Task: give the experimental result for ZnH12C3S4N6O4 (Pca21, 120 atoms per cell, 292 K, diffraction).
Answer: cell volume V 1355 Å³